Calculated properties

According to derived from AMSET without the carriers' screening of phonons (r2SCAN's bands fitted to HSE06's, with spin-orbit coupling), and from the phonons' Boltzmann equation (r2SCAN), AlZn2CuTe4 [I-42m, #121] has a figure of merit zT at 600 K and optimal hole doping, with κl scaled from its 300 K value of 0.179.

According to r2SCAN+rVV10, the InAs (110)/MnS (100) interface has a work of separation of 0.411 J m⁻², a shortest interatomic distance across the interface of 2.80 angstrom and an interface dipole (ID) of -0.143 eV.

According to r2SCAN+rVV10, HgKCs2Br5 [Cmc2_1, #36] has a ⟨q_Bader⟩(Cs) of 0.84 e, a ⟨q_Bader⟩(K) of 0.84 e, a ⟨q_Bader⟩(Hg) of 0.73 e and a ⟨q_Bader⟩(Br) of -0.65 e.

At the PET-OMAD-S (machine-learned potential) level, Zr3Sn2Se8 [C2/m, #12] shows a frequency of the lowest Γ-point optical mode (negative values denote imaginary frequencies) of 42.05 cm-1.

At the HSE06 level, a Si vacancy in La2Si2O7 glass (remark: this method missed its lab check; a learned potential made the glass) shows a trap level σ over sites (vertical transition -3 → -4, energies from Ev) of 0.35 eV and a trap level σ over sites (vertical transition -4 → -3, energies from Ev) of 0.17 eV.

According to r2SCAN, Zn3Ca4F14 [P-62m, #189] (remark: has imaginary modes) has a min. phonon freq. (imag. as negative) of -49 cm-1, a maximum phonon frequency of 544 cm-1 and a highest LO phonon frequency at Γ of 544 cm-1.

At the r2SCAN level, La5NS4 [R-3m, #166] shows a wavelength of the dip in R(λ) of 530 nm and a reflectance at the local minimum of the reflection spectrum of 10 %.

At the HSE06 level, AlGa5PSb5 [P3m1, #156] (cell parameters taken from Ga5AlPAs5) shows a density of states N(E) averaged over approximately EF ± 0.4 eV of 0.024 states/eV per atom.

At the r2SCAN+rVV10 level, RhLa3NTe [P2_1/m, #11] shows a V/N of 29.9 Å³/atom.

According to r2SCAN+rVV10, SnThNa2Se4 [P2/m, #10] has an energy above the hull (EAH) of 32 meV per atom, a cohesive energy of 4.27 eV/atom, a ρ of 5.47 g/cc and a formation energy with SOC of -1.404 eV/atom.

At the r2SCAN level, Au4Ag3Cu [I4/mmm, #139] shows a volume-specific absorption cross-section σ_abs/V of a small sphere in H₂O (400–700 nm) of 33 μm²/μm³ and a volume-specific absorption cross-section σ_abs/V of a small sphere in H₂O (700–1350 nm) of 0.92 μm²/μm³.

According to r2SCAN, A15 IrV3 [Pm-3n, #223] has a formation energy per atom of -0.56 eV/atom.

At the r2SCAN+rVV10 level, the TiN (100)/VN (100) interface shows a work of separation of 3.04 J m⁻², a shortest interatomic distance across the interface of 2.03 angstrom and a contact potential difference Φ(TiN) − Φ(VN) of -0.97 eV.

At the r2SCAN+rVV10 level, FrCl [Fm-3m, #225] shows a V/N of 44.2 Å³/atom.

According to r2SCAN + SOC, holes in B1 HoP (remark: The undoped crystal's own electrons and holes change the coefficient by 10 μV/K or more up to 10²⁰ per cm³ at 300 K, up to 10²¹ at 600 K and up to 10²¹ at 900 K, and the second set's often at heavier doping and lower temperature too. Those values, of which some even have their sign reversed, hang on the overlap, and on giving electrons and holes the same relaxation time. r2SCAN can close a real gap. In the DFT code and without spin-orbit coupling, HSE06 gives these bands no gap) has a maximum PF/τ at 300 K of 0.79 ×10¹⁰ W/(m K² s), a maximum PF/τ at 600 K of 3.3 ×10¹⁰ W/(m K² s) and a maximum PF/τ at 900 K of 7.1 ×10¹⁰ W/(m K² s).

According to r2SCAN+rVV10, Ag4Sr3Sb4 [Immm, #71] has a reflectance at 450 nm of 47 %, a reflectance at 550 nm of 45 %, a reflectance at 633 nm of 40 % and a reflectance at 650 nm of 40 %.

At the r2SCAN level, KInS2 [R-3m] shows an energy above the hull (EAH) of 34 meV per atom, a cohesive energy of 3.42 eV/atom and a ρ of 3.77 g/cc.

At the r2SCAN+rVV10 level, Ba3SbP [P2_1/c, #14] shows an average Bader volume of Ba of 31.9 Å3, an average Bader volume of Sb of 58.1 Å3 and an average Bader volume of P of 43.8 Å3.

At the r2SCAN+rVV10 level, CsGd2CuSeS3 [Cmcm] shows an energy above the hull (EAH) of 0.0 meV per atom, a cohesive energy of 5.06 eV/atom and a ρ of 5.66 g/cc.

At the r2SCAN level, IrNi5 [P-62m, #189] shows a compression modulus of 241 GPa.

At the r2SCAN+rVV10 level, Au2AgSiTe4 [I-42m, #121] shows a volume-specific absorption cross-section σ_abs/V of a small sphere in H₂O (400–700 nm) of 10 μm²/μm³ and a volume-specific absorption cross-section σ_abs/V of a small sphere in H₂O (700–1350 nm) of 10 μm²/μm³.

At the r2SCAN+rVV10 with HSE06 band edges level, a P vacancy in wurtzite InP (at the chemical potential limit most favorable to the defect) (remark: further charges may be stable) shows a defect formation energy at mid-gap of 2.07 eV.

At the r2SCAN+rVV10 level, NbBiO4 [C2/c, #15] shows a V/N of 13.0 Å³/atom. When NbBiO4 (P-1) is measured, the volume is 13.55 Å³/atom (diffraction).

At the r2SCAN level, PuScAgS4 [Imma, #74] shows an electron m* (∥ c) of 23 m₀, a conduction-band effective mass along b of 31 m₀ and an electron mass parallel to the a-axis of 48 m₀.